Computed values

DFT (r2SCAN) predicts that CH3N3O2Se (P-1, No. 2) (in the unit cell of CH3N3O2S) has a calculated smallest direct gap of 3.939 eV.
DFT-LDA predicts that In2GaP3 (P3m1, No. 156) (biaxially strained by -2.25% in the (0001) plane, cell otherwise fixed) has a calculated smallest direct gap of 0.670 eV.
hybrid DFT (HSE06) predicts that Ba2SSe (R-3m) has a calculated smallest direct gap of 3.039 eV.
DSH predicts that Rb6H4ClF (C2/m, No. 12) (in the unit cell of K6H4ClF) has a calculated smallest direct gap of 6.434 eV.
r2SCAN-L gives SrHfO3 (Cmcm) a calculated smallest direct gap of 3.502 eV. When SrHfO3 (Pnma) is measured, the band gap is 6.1 eV (film, spectroscopic ellipsometry).
DD-r2SCANH gives AgAlFBr3 (P1, No. 1) a calculated smallest direct gap of 6.258 eV.
DSH gives BeHg3S4 (P-43m, No. 215) a calculated smallest direct gap of 1.561 eV and a median energy of the optical transitions of 5.602 eV.
revM06 gives Cs3SeO4H (P-43m, No. 215) a calculated smallest direct gap of 5.405 eV.
hybrid DFT (HSE06) predicts that MgZn2O3 (I-4m2, No. 119) (under biaxial strain of -0.75% in the (110) plane) has a calculated smallest direct gap of 3.167 eV. In experiments on MgZn2O3 (alloy, P63mc), the band gap is 3.99 eV (film, optical transmission).
rVV10 predicts that the lanthanum indium oxide(010) surface (P21/m, No. 11) (8.2 Å thick) has a calculated smallest direct gap of 2.403 eV.
hybrid DFT (HSE06) predicts that zinc telluride (R3m, No. 160) has a calculated smallest direct gap of 2.389 eV. Measurements on ZnTe (F-43m) find a band gap of 2.39 eV (2 K).
HISS gives the SrHOBr(010) surface (C2/m, No. 12) (6.4 Å thick) a calculated smallest direct gap of 5.940 eV.